First-principles data

[r2SCAN+D3(BJ)] alpha-tin in Fd-3m, #227, (001)-plane biaxial strain: +3%: volume = 35.9 Å³/atom; vs measured: unstrained Sn (Fd-3m): volume 34.19 Å³/atom (diffraction)